Calculated properties

formula	symmetry	system	theory	remark	result	expt.
HfMo2 on α-Ga2O3(0001)	-	-	r²SCAN with HSE06 band edges	this method failed its lab check	ΦBn 0.48 eV; ΦBp 4.14 eV	-
monoclinic Gd(TeO₃)F	P2₁/m	-	DFT (r2SCAN)	-	EFG Vzz (F) 3.13 ×10²¹ V/m²; electric field gradient asymmetry η at the fluorine nucleus 0.41	-
tetragonal Tl₂ZnSnS₄	I4̄2m	-	r²SCAN+rVV10	-	formation energy -0.60 eV per atom	-
Be5Ti	P6/mmm	-	DFT (r2SCAN)	-	bulk resistivity at room temperature 28.2 μΩ·cm	-
cubic Y₆In₂O	Fm3̄m	-	DFT (r2SCAN)	-	electronic DOS in a window of about ±0.2 eV centered on the Fermi energy 0.929 states/eV per atom; shear modulus (VRH average) 34.38 GPa; VRH Young's modulus 87.61 GPa; elastic stiffness coefficient c11 100.0 GPa; elastic stiffness coefficient c12 47.02 GPa; elastic stiffness coefficient c44 40.90 GPa	-
tetragonal Ta₂Ni₃	P4/nmm	-	DFT (r2SCAN)	-	formation energy -0.28 eV per atom	-
Sc2Co5NiB2	P4/mbm	-	DFT (r2SCAN)	-	magnetic moment per atom 0.29 μ_B/atom	-
orthorhombic Cd₂PtAg	Pmmm	-	DFT (r2SCAN)	-	softest optical mode frequency at q = 0 (negative if unstable) 74.41 cm-1	-
(NH4)2Mo4O13	P-1	-	r²SCAN+rVV10	-	convex hull distance ΔE_hull 0.0 meV/atom; atomisation energy per atom 4.82 eV per atom; theoretical density 3.61 g/cm³	-
Ba5Ca	Amm2	(010) surface, 8.5 Å film	DFT-LDA	doubtful: the cells may differ in a second way, such as a distortion that only some of them made, so their differences needn't come from the stated change	WF 0.80 eV	-
Ba4MnRuO8	Cmmm	-	r²SCAN+U	-	abs(CQ) for Ru 12.3 MHz; highest-frequency Ru NQR line 3.70 MHz	-
Bi₂Ge₀.₅Mn₀.₅Te₄	R3̄m	random substitutional alloy	r²SCAN+rVV10	-	mean absolute spin magnetic moment within Mn atomic spheres 4.45 Bohr magnetons	-
cubic MgNbFe₂	Fm3̄m	-	DFT (r2SCAN)	-	electronic DOS in a window of about ±0.4 eV centered on the Fermi energy 1.063 states/eV per atom; spin polarization P close to the Fermi level -42.53 %; largest local magnetic moment (spin contribution) 2.899 Bohr magnetons	-
orthorhombic KCaBr₂Cl	Cmcm	-	r²SCAN+rVV10	-	conduction-band effective mass 0.76 m_0	-
melt-quenched amorphous Ga-Sn-Zn-O (cation ratio Ga:Sn:Zn = 36:35:29)	-	-	r²SCAN with HSE06's shift	a learned potential made the glass	index of refraction at 633 nm 1.998	-
tetragonal Cu₂BeSnS₄	I4̄2m	tin-on-copper antisite	r²SCAN with HSE06 band edges	further charges may be stable	ZPL energy for electron capture by the +2 charge state 0.86 eV; relaxation energy for electron capture in charge state +2 0.46 eV; ⟨ħω⟩ (e⁻ capture, initial q = +2) 32 meV; classical electron capture barrier for charge state +2 0.09 eV; vertical emission energy for radiative electron capture by the +2 state 0.41 eV; emission linewidth at 300 K for electron capture by the +2 charge state 0.38 eV	-
cubic Ir₃Si₇	Im3̄m	(110) facet, outermost layer Si, subsurface IrSi₂, from the bulk band edges	DFT (r2SCAN)	-	surface ionization potential 4.78 eV	-
TiMn2	P63/mmc	-	PET-OMATPES (a learned potential that was trained on r²SCAN), at its own relaxed structure and not DFT's	-	mean atomic volume 14.4 Å³/atom	volume = 13.27 Å³/atom (diffraction)
monoclinic CaScF₅	C2/c	-	r²SCAN shifted to the HSE06 gap	-	lowest photon energy with direct absorption coefficient α_dir ≥ 1 μm⁻¹ 9.20 eV; calculated blueshift of the absorption onset from the bandgap 0.24 eV; lowest photon energy with direct absorption coefficient α_dir ≥ 10 μm⁻¹ 9.38 eV; linear absorption coefficient (direct transitions, 589 nm) 0.00 per μm; η_max of an ideal 0.5 μm thick solar cell (direct transitions only) 0.0 %	-
monoclinic AgCuPO₄	P2₁/c	-	DFT (r2SCAN)	-	conduction-band density-of-states effective mass 19 m_0; effective density of states in the conduction band at 300 K 2e+21 cm^-3; energy difference from the first conduction band to the next with the same spin 0.00 eV; hole effective mass 16 m_0; mh* (DOS) 19 m_0; Nv at 300 K 2e+21 cm^-3	-
melt-quenched amorphous antimony-tellurium-selenium (36 at.% Sb, 34 at.% Te and 30 at.% Se)	-	-	r²SCAN+rVV10	a learned potential made the glass	harmonic specific heat at 100 K 0.183 J/(g K); harmonic specific heat at 150 K 0.204 J/(g K); harmonic specific heat at 200 K 0.212 J/(g K); harmonic specific heat at 250 K 0.217 J/(g K); harmonic specific heat at 300 K 0.219 J/(g K); harmonic specific heat at 400 K 0.221 J/(g K)	-
PbCoHBP2O9	P-1	-	r²SCAN+U	-	abs(CQ) for B 0.465 MHz; highest-frequency B NQR line 0.250 MHz	-
Ba2CaReO6	Fm-3m	-	DFT (r2SCAN)	-	average QTAIM charge of Ba 1.60 e; average QTAIM charge of Ca 1.56 e; average QTAIM charge of Re 2.85 e; average QTAIM charge of O -1.27 e	-
tetragonal ZrNbGa	P4/nmm	-	SG4	-	formation energy -0.48 eV per atom	-
Hf3SSeTe4	P3m1	at 2 GPa	r²SCAN+D3(BJ)	-	electronic DOS in a window of about ±0.2 eV centered on the Fermi energy 0.170 states/eV per atom	-
monoclinic ScSbSe₃	P2₁/m	-	r²SCAN+rVV10	-	elastic constant C11 83.6 GPa; elastic constant C12 24.4 GPa; elastic constant C13 17.6 GPa; elastic constant C22 87.7 GPa; elastic constant C23 16.3 GPa; elastic constant C33 37.6 GPa	-
monoclinic BiSnF₇	P2₁/c	-	DFT (r2SCAN)	-	modulus of rigidity 26.6 GPa; Young's modulus of elasticity 66.0 GPa; transverse contraction ratio 0.24; theoretical density 5.48 g/cm³; hydrostatic bulk modulus 40.3 GPa; universal anisotropy index A^U 2.6	-
rhombohedral ScHfPt₆	R3̄m	-	DFT (r2SCAN)	-	theoretical density 18.20 g/cm³; energy relative to competing phases -4 meV/atom; atomisation energy per atom 6.71 eV per atom; DOS at EF 0.42 per eV per atom	-
orthorhombic Cu₂TiSe₂Te	Imm2	+3% biaxial strain in the (001) plane	DFT-LDA	doubtful: the gap is so narrow that the bands may be inverted	hole effective mass (harmonic mean over directions) 0.526 m_0	-
CaScCu2Ga2	P-3m1	-	DFT (r2SCAN)	-	EFG Vzz (Ca) -2.25 ×10²¹ V/m²; electric field gradient asymmetry η at the calcium nucleus 0.00; abs(CQ) for Ca 2.22 MHz; highest-frequency Ca NQR line 0.476 MHz; EFG Vzz (Sc) 1.12 ×10²¹ V/m²; electric field gradient asymmetry η at the scandium nucleus 0.00	-
rhombohedral MgMo₂N₄	R3̄m	-	DFT (r2SCAN)	-	mean atomic volume 9.6 Å³/atom	-
cubic PaAs (100)/tetragonal HgCdTe₂ (001) [zincblende (100)] interface	-	-	r²SCAN+rVV10	-	shortest interatomic distance across the interface 3.05 Å; interface dipole -1.01 eV	-